Simulation summary

## GaMn2C MAX phase (space group No. 194)
DFT-r2SCAN results
lightness (L*): 79
a* (CIELAB colour): -3
CIELAB b*: 8
CIELAB chroma: 9

## GaAuCuMg3Y3 (space group No. 174)
DFT-r2SCAN results
average partial charge on yttrium by Bader partitioning: 1.57 e
average partial charge on magnesium by Bader partitioning: 1.30 e
average partial charge on copper by Bader partitioning: -3.13 e
average partial charge on gold by Bader partitioning: -2.94 e
average partial charge on gallium by Bader partitioning: -2.55 e

## C13H13NO3S (space group P21)
r2SCAN+rVV10 results
avg. Bader vol. (C): 10.9 Å³
avg. Bader vol. (H): 6.3 Å³
avg. Bader vol. (O): 16.5 Å³
avg. Bader vol. (N): 13.7 Å³
avg. Bader vol. (S): 5.5 Å³

## Ca3AsCl3 (space group No. 221), CB electrons
HSE06 + SOC results
900 K Seebeck coefficient when doped to 1e+18 carriers per cubic centimeter: -675 μV K⁻¹
900 K Seebeck coefficient when doped to 1e+19 carriers per cubic centimeter: -477 μV K⁻¹
900 K Seebeck coefficient when doped to 1e+20 carriers per cubic centimeter: -282 μV K⁻¹
900 K Seebeck coefficient when doped to 1e+21 carriers per cubic centimeter: -114 μV K⁻¹

## ordered Ba0.8Sr0.2O (space group No. 87)
DFT-r2SCAN results
formation energy: -2.79 eV/atom

## B31 rhodium germanide, face: (0 1 1), rich: Rh
DFT-r2SCAN results
surface energy of the most stable (011) termination in the Rh-rich limit: 1.34 J m-2
(011) work function (most stable termination, Rh-rich limit): 4.58 eV

## InCu2AgF8 (space group No. 82)
r2SCAN+U results
E_VBM − E_VBM(opposite spin): 0.04 eV
energy of the other spin channel's band edge above the conduction band minimum: 1.00 eV

## molybdenum ditelluride (MoTe2) (space group No. 187)
GW (G0W0@r2SCAN) results
computed minimum direct band gap: 1.40 eV
quasiparticle renormalization factor Z at the VBM: 0.72
quasiparticle residue at the bottom of the conduction band: 0.74
computed E_g (with SOC): 1.23 eV
computed E_g^dir (with SOC): 1.26 eV
observed: MoTe2 (2H, P63/mmc): band gap 0.88 eV (300 K, infrared measurement at ambient conditions); MoTe2 (P63/mmc): smallest direct gap 1.06 eV (spectroscopic ellipsometry)

## ordered In0.6Ga0.2Al0.2Sb (space group No. 160)
DFT-PBEsol results
wavenumber of the lowest-lying optical phonon at the Brillouin zone centre (negative if imaginary): 26.35 cm^-1
lattice thermal conductivity (κ_xx + κ_yy + κ_zz)/3 at 300 K: 8.757 W/(m·K)
basal-plane (⊥ c) lattice thermal conductivity at T = 300 K: 9.882 W/(m·K)
lattice thermal conductivity κ_L along c at 300 K: 6.507 W/(m·K)
mean κ_lat of the monoisotopic crystal at T = 300 K: 8.823 W/(m·K)

## Sn2NaAs2 (space group No. 166), +0.75% axial strain in the [1-100] direction
rev-vdW-DF2 results
N(E) within ~0.2 eV of E_F: 0.335 states/eV per atom

## ZrBr (space group R-3m), electrons
r2SCAN + SOC results
remark: The undoped crystal's own electrons and holes change the coefficient by 10 μV/K or more up to 10²¹ per cm³ at 300 K, up to 10²¹ at 600 K and up to 10²¹ at 900 K, and the second set's often at heavier doping and lower temperature too. Those values, of which some even have their sign reversed, hang on the gap, and on giving electrons and holes the same relaxation time. r2SCAN usually makes a gap too narrow. HSE06 gives these bands a gap of 0.13 eV
largest ratio of power factor to scattering time at 300 K: 30 ×10¹⁰ W/(m K² s)
largest ratio of power factor to scattering time at 600 K: 38 ×10¹⁰ W/(m K² s)
largest ratio of power factor to scattering time at 900 K: 34 ×10¹⁰ W/(m K² s)

## ThSrBr6 (space group No. 148), under biaxial strain of -2% in the (0001) plane
DFT-HSE06 results
computed VBM–CBM gap: 5.42 eV

## C14H28MnN6O4S2 (space group No. 2)
r2SCAN+rVV10 results
minimum hydrogen–carbon bond distance d_min: 1.09 angstrom
minimum nitrogen–carbon bond distance d_min: 1.18 angstrom
minimum carbon–oxygen bond distance d_min: 1.24 angstrom
minimum carbon–sulfur bond distance d_min: 1.62 angstrom
minimum nitrogen–manganese bond distance d_min: 2.15 angstrom

## Ti2MgC (space group No. 166), (11-20) face, 9.2 Å slab
TM results
remark: doubtful: it includes the strain energy of another functional's geometry
E_surf: 2.45 J m-2

## VKBr6 (space group No. 12)
DFT-HSE06 results
remark: without LO-TO splitting
highest phonon wavenumber at q = 0 (without LO–TO splitting): 252 cm^-1

## Zn(0001) on OsB2(110) (ruthenium diboride structure)
r2SCAN+rVV10 results
work of separation W_sep: 1.94 J m-2
metal–substrate work of adhesion W_a (not exceeding 2σ_metal): 1.15 J m-2
wetting angle: 0 °
film–substrate separation: 1.91 angstrom